HfZrNi (P4/mbm) / PBE / formation energy -0.34 eV/atom
Ir₂GaBi₂ (P3̄m1) / r²SCAN / formation energy -0.06 eV/atom
YAg2B2C (I4/mmm) / PBEsol / formation energy -0.11 eV/atom
HfMnB4 (P6/mmm) / r²SCAN / formation energy -0.68 eV/atom
BeNiMnO4 (P4122) / r2SCAN+U / formation energy -1.97 eV/atom
antifluorite lithium selenide / PBE / formation energy -1.27 eV/atom; vs measured: formation enthalpy = -442.3 kJ/mol, or -1.528 eV/atom (calorimetry)
SrIBr (Pbcm) / r2SCAN+rVV10 / formation energy -2.19 eV/atom
CaBiF₇ (Cmcm) / r²SCAN / formation energy -2.74 eV/atom